{"formula": "TlAgTe2", "sg": "I-4m2", "xc": "DFT-r2SCAN", "formation energy [eV per atom]": -0.04, "measured": "formation enthalpy -62.1 kJ/mol (298 K, EMF)"}
{"formula": "Re3C", "sg": "Pnma", "case": "no spin", "xc": "DFT-r2SCAN", "density [g/cm³]": 19.36, "cohesive energy [eV/atom]": 7.35, "states at Fermi level [per eV per atom]": 0.589}
{"formula": "InCo5Mg2B2", "sg": "P4/mbm", "xc": "DFT-r2SCAN", "formation energy [eV per atom]": -0.08}
{"formula": "Mg2Rb3ICl6", "sg": "I4/mmm", "xc": "r2SCAN+rVV10", "volume [Å³ per atom]": 28.6}
{"formula": "barium metaphosphate (BaP2O6)", "sg": "P212121", "case": "at 300 K", "xc": "DFT-r2SCAN", "median speed (heat carriers along the best direction) [km/s]": 1.7, "median lifetime (heat carriers along the best direction) [ps]": 2.0}
{"formula": "Zr5Ge2As", "sg": "I4/mcm", "xc": "DFT-r2SCAN", "plasma frequency [eV]": 2.61, "rms Fermi velocity [×10⁵ m/s]": 2.80, "resistivity times mean free path [×10⁻¹⁶ Ω m²]": 21.8, "lowest plasma frequency [eV]": 1.79, "highest plasma frequency [eV]": 2.94, "resistivity times mean free path along best axis [×10⁻¹⁶ Ω m²]": 17.5}
{"formula": "Pt8SrP2", "sg": "C2/m", "xc": "DFT-r2SCAN", "states at the Fermi level [per eV per atom]": 0.43}
{"formula": "C8H20N10Ni", "sg": "P21/c", "xc": "DFT-HSE06", "calculated band gap [eV]": 4.63}
{"formula": "TiK5Cl8", "sg": "Cmmm", "xc": "r2SCAN+U+rVV10 shifted to the HSE06 gap", "refractive index at long wavelengths": 1.55, "electronic permittivity": 2.42, "refractive index at 589 nm": 1.58, "birefringence at long wavelengths": 0.022, "birefringence at 589 nm": 0.026, "Abbe number": 36}
{"formula": "V12Ga3Ge", "sg": "Pmmm", "xc": "DFT-r2SCAN", "mean Bader basin volume (V) [Å³]": 12.1, "mean Bader basin volume (Ga) [Å³]": 17.0, "mean Bader basin volume (Ge) [Å³]": 18.3}
{"formula": "AuCuGeSe3", "sg": "Iba2", "xc": "r2SCAN+rVV10", "net magnetic moment [μB per atom]": 0.00}
{"formula": "CaV2O6", "sg": "Pmn21", "xc": "DFT-HSE06", "calculated band gap [eV]": 2.24}
{"formula": "cubic nickel diselenide", "xc": "r2SCAN+D3", "remark": "in its own antiferromagnetic order", "net magnetic moment [μB per atom]": 0.00}
{"formula": "Ag2BaO4", "sg": "I41/a", "case": "holes", "xc": "r2SCAN + spin-orbit coupling", "remark": "The undoped crystal's own electrons and holes change the coefficient by 10 μV/K or more up to 10¹⁹ per cm³ at 900 K, and the second set's often at heavier doping and lower temperature too. Those values hang on the gap, and on giving electrons and holes the same relaxation time. r2SCAN usually makes a gap too narrow; The holes are so heavy that they may hop rather than move in bands, which the calculation assumes", "Seebeck coefficient at 900 K (doping 1e+18 per cm³) [μV/K]": 450, "Seebeck coefficient at 900 K (doping 1e+19 per cm³) [μV/K]": 683, "Seebeck coefficient at 900 K (doping 1e+20 per cm³) [μV/K]": 500, "Seebeck coefficient at 900 K (doping 1e+21 per cm³) [μV/K]": 302}
{"formula": "NaSbI4", "sg": "C2/m", "xc": "r2SCAN+rVV10 shifted to the HSE06 gap", "refractive index at long wavelengths": 2.53, "electronic permittivity": 6.42, "refractive index at 589 nm": 2.95, "birefringence at long wavelengths": 0.091, "birefringence at 589 nm": 0.161, "onset of direct absorption at 1 per μm [eV]": 2.20}
{"formula": "gallium monoarsenide (GaAs)", "case": "Mg-Sn pair (Mg_Ga–Sn_Ga)", "xc": "DFT-r2SCAN", "binding energy (positive if they attract) (Mg_Ga(-1) + Sn_Ga(+1) → Mg_Ga–Sn_Ga(0)) [eV]": 0.27}
{"formula": "Ga4NiFeSc2", "sg": "Amm2", "xc": "DFT-r2SCAN", "states at the Fermi level per eV per atom of its element (Sc 3d)": 0.63, "states at the Fermi level per eV per atom of its element (Fe 3d)": 0.88, "states at the Fermi level per eV per atom of its element (Ni 3d)": 0.37, "states at the Fermi level per eV per atom of its element (Ga 4s)": 0.019, "states at the Fermi level per eV per atom of its element (Ga 4p)": 0.22}
{"formula": "Al2IrBa2", "sg": "R-3m", "xc": "DFT-r2SCAN", "field gradient's asymmetry (Ba)": 0.00, "field gradient Vzz (Al) [×10²¹ V/m²]": 4.30, "field gradient's asymmetry (Al)": 0.00}
{"formula": "AgPdF4", "sg": "P21/c", "xc": "DFT-r2SCAN", "calculated band gap [eV]": 0.28}
{"formula": "SnRb2SbH", "sg": "P21/m", "xc": "r2SCAN+rVV10", "rms displacement along one axis at 0 K (Rb) [Å]": 0.057, "rms displacement along one axis at 0 K (Sn) [Å]": 0.047, "rms displacement along one axis at 0 K (Sb) [Å]": 0.047, "rms displacement along one axis at 0 K (H) [Å]": 0.161}
{"formula": "rhombohedral NiLaO3", "xc": "r2SCAN+U", "thermal pressure at 300 K (a) [MPa/K]": 4.3, "thermal pressure at 300 K (b) [MPa/K]": 4.3, "thermal pressure at 300 K (c) [MPa/K]": 7.2}
{"formula": "UPd3Cs2S6", "sg": "Fmmm", "xc": "r2SCAN+rVV10", "net magnetic moment [μB per atom]": 0.17}
{"formula": "zinc tantalate (ZnTa2O6)", "sg": "C2/m", "xc": "DFT-r2SCAN", "electron density of states mass [m_e]": 3.3, "effective density of conduction states at 300 K [per cm³]": 1.5e+20, "distance to the next conduction band [eV]": 0.08, "hole mass [m_e]": 2.0, "hole density of states mass [m_e]": 4.5, "effective density of valence states at 300 K [per cm³]": 2.4e+20}
{"formula": "C22H8F8", "sg": "P-1", "case": "F vacancy, site 2i at 0.49 0.99 0.35", "xc": "r2SCAN+rVV10 with HSE06 band edges", "zero phonon line (electron capture at charge 0) [eV]": 1.82, "relaxation energy (electron capture at charge 0) [eV]": 0.45, "mean phonon energy (electron capture at charge 0) [meV]": 118, "classical barrier to nonradiative capture (electron capture at charge 0) [eV]": 1.05, "emission peak if radiative (electron capture at charge 0) [eV]": 1.37, "emission width at 300 K (electron capture at charge 0) [eV]": 0.55}